DFT results

At the DFT-r2SCAN level, orthorhombic Zn₂Er (Imma) shows an absorption of a small sphere in water (400 to 700 nm) of 25 μm²/μm³ and an absorption of a small sphere in water (700 to 1350 nm) of 5.3 μm²/μm³.
According to r2SCAN shifted to the HSE06 gap, cubic BeTe (F-43m) has a refractive index at long wavelengths of 2.59, an electronic permittivity of 6.69, a refractive index at 589 nm of 2.73, a Abbe number of 16, an onset of direct absorption at 1 per μm of 4.48 eV and a calculated onset above band gap of 1.79 eV. When BeTe (F-43m) is measured, the refractive index is 2.65 (at 589 nm) and the electronic permittivity is 6.9.
At the DFT (LDA) level, a neutral F vacancy in YBiO2F2 (P-4m2) (24-atom cell) (remark: doubtful: the moment doesn't fit the electron count, so bands are partly filled on this k-mesh) shows a net spin moment of the cell of 0.550 μB and a largest spin moment on one atom of 0.057 μB.
At the r2SCAN+rVV10 level, monoclinic PbSrO₂ (P2₁/m) shows a mean electron mass of 0.96 m_e.
At the DFT-r2SCAN level, LaPdAu4 (P-6m2) shows a quadrupole coupling size (Pd) of 116 MHz and a highest NQR line (Pd) of 34.8 MHz.
At the DFT-r2SCAN level, SiO₂(amorphous)/HfO₂(largely crystalline) with a layer of 75% Mo–25% Dy mixed oxide (remark: a learned potential made the glass) shows a threshold shift of -0.153 V, an added thickness of 4.012 Å and an energy per cation from its crystalline oxide of -0.241 eV.
At the DFT-r2SCAN level, orthorhombic CoBaOS (Cmcm) shows an electron mass (along a) of 1.4 m_e, an electron mass (along b) of 1.8 m_e and an electron mass (along c) of 13 m_e.
According to r2SCAN+U, cubic Ti₃MnSr₄O₁₂ (Im-3m) has a mean Bader charge (Sr) of 1.63 e, a mean Bader charge (Mn) of 2.03 e, a mean Bader charge (Ti) of 2.37 e and a mean Bader charge (O) of -1.31 e.
According to r2SCAN on a learned potential's paths, copper diffusion via vacancies in L12 AlCu₃ (Pm-3m) (path: the easiest) has a migration barrier of 0.82 eV.
At the r2SCAN+rVV10 level, Zn3AsTe2 (Pbca) shows a volume of 24 Å³/atom.
At the r2SCAN shifted to the HSE06 gap level, orthorhombic TaLa₂ON₃ (Immm) shows a refractive index at long wavelengths of 2.84, an electronic permittivity of 8.05, a refractive index at 589 nm of 3.25, a birefringence at long wavelengths of 0.337, a birefringence at 589 nm of 0.703 and an onset of direct absorption at 1 per μm of 1.91 eV.
At the DFT-r2SCAN level, orthorhombic HgCu₂GeSe₂Te₂ (Amm2) (uniaxial [100] strain of +3.6%) shows a longest distance from Cu to its first shell of neighbours of 2.602 Å and a mean transverse strain of -1.190 %.
At the DFT-HSE06 level, a (010) slab of orthorhombic NiVSi (Pnma) (d_slab = 3.5 Å) shows a calculated band gap of 0.0 eV.
At the DFT-PBEsol level, VInBiF6 (P3) (remark: doubtful: two programs disagree under PBEsol) shows a volume of 17 Å³/atom.
According to DFT-r2SCAN, monoclinic NiZrHfAs (P2₁/m) has an electrons per atom (filled shells, Hf 5d) of 3.1, a band centre from the Fermi level (filled shells, Hf 5d) of -2.34 eV, an electrons per atom (filled shells, Zr 4d) of 3.2, a band centre from the Fermi level (filled shells, Zr 4d) of -2.15 eV, an electrons per atom (filled shells, Ni 3d) of 8.8 and a band centre from the Fermi level (filled shells, Ni 3d) of -2.40 eV.
According to DFT-r2SCAN, orthorhombic ZnCaO₂ (Pnma) (remark: without LO-TO splitting) has a top optical phonon of 630 cm-1.
At the r2SCAN with HSE06 band edges level, a tin atom occupying an antimony lattice site in half-Heusler PtScSb (remark: Its formation energy is below zero at every Fermi level, so either the crystal takes up this defect in bulk, or a competing phase that would limit it isn't listed) shows a transition level above valence band (0/-1) of 0.02 eV and a transition level below conduction band (0/-1) of 0.92 eV.
According to DFT-r2SCAN, tetragonal InAuCa₂ (P4/mmm) has an absorption of a small sphere in water (400 to 700 nm) of 35 μm²/μm³ and an absorption of a small sphere in water (700 to 1350 nm) of 4.1 μm²/μm³.
At the r2SCAN+rVV10 level, orthorhombic SrSe₃ (Aea2) shows a mean electron mass of 0.51 m_e.
At the DFT-HSE06 level, Li3Zn4NbS8 (P2) shows a calculated least direct gap of 2.89 eV.
At the DFT-r2SCAN level, tetragonal ZnV (P4/mmm) shows a net moment of 0.0 μB/atom.
According to r2SCAN+U+rVV10, triclinic C₁₄H₂₆MnO₂₀S₂ (P-1) has an electron density of states mass of 4.3 m_e, an effective density of conduction states at 300 K of 2.2e+20 per cm³, a distance to the next conduction band of its spin of 0.64 eV, a distance to the conduction bottom of the other spin of 0.00 eV, a hole density of states mass of 14 m_e and an effective density of valence states at 300 K of 1.2e+21 per cm³.
According to r2SCAN+U, monoclinic Ti₃FrF₉ (C2/m) has an electrons per atom (filled shells, Ti 3d) of 2.1, a band centre from the Fermi level (filled shells, Ti 3d) of -3.82 eV, an electrons per atom (filled shells, F 2p) of 5.6 and a band centre from the Fermi level (filled shells, F 2p) of -7.40 eV.
According to TM, hexagonal Co₃YB₂ (P6/mmm) (under 10 GPa) has a density of states within about 0.2 eV of the Fermi level of 0.517 states/eV per atom.
According to DFT-r2SCAN, cubic ScSrBaAsO₆ (F-43m) has a lowest optical phonon at the zone centre (negative if imaginary) of 125.8 cm⁻¹, a mean electronic relative permittivity of 4.237, a long-wavelength refractive index (mean over directions) of 2.058 and a birefringence (extraordinary less ordinary index) of 0.000.
At the DFT-r2SCAN level, tetragonal Sr₄LiSi₄N₈F (P4nc) (remark: signs depend on the cell's orientation) shows a piezoelectric stress coefficient (e15) of -0.07 C/m², a piezoelectric stress coefficient (e31) of 0.01 C/m² and a piezoelectric stress coefficient (e33) of -0.18 C/m².
At the DFT-r2SCAN level, monoclinic MnCu₂GeTe₂S₂ (C2) shows a Curie Weiss temperature of -66 K.
At the DFT-HSE06 level, a sulfur vacancy in monoclinic In₂Ag₂Se₃S (C2) shows a transition level above valence band (+2/0) of 0.36 eV and a transition level below conduction band (+2/0) of 0.81 eV.
At the DFT-r2SCAN level, orthorhombic Ir₆NbMg₅ (Immm) shows an elastic constant (C11) of 312 GPa, an elastic constant (C12) of 128 GPa, an elastic constant (C13) of 88.7 GPa, an elastic constant (C22) of 257 GPa, an elastic constant (C23) of 128 GPa and an elastic constant (C33) of 312 GPa.
At the DFT-PBEsol level, SrCaNiGa (R3m) shows a resistivity times mean free path, ρλ (mean over directions) of 14.08 10⁻¹⁶ Ω m², a resistivity times mean free path, ρλ (in the basal plane) of 12.69 10⁻¹⁶ Ω m², a resistivity times mean free path, ρλ (along c) of 18.03 10⁻¹⁶ Ω m², a Poisson's ratio (Hill average) of 0.378, a longitudinal speed of sound in a polycrystal of 3.133 km/s and a transverse speed of sound in a polycrystal of 1.388 km/s.
According to DFT-HSE06, ZrPtZn (P-62m) (on the lattice of ZrPtAl) has a lowest optical phonon at the zone centre (negative if imaginary) of 91.08 cm⁻¹.
At the DFT-r2SCAN level, orthorhombic GaTa₅ (Cmmm) shows a reflectance (450 nm) of 51 %, a reflectance (550 nm) of 56 %, a reflectance (633 nm) of 58 % and a reflectance (650 nm) of 58 %.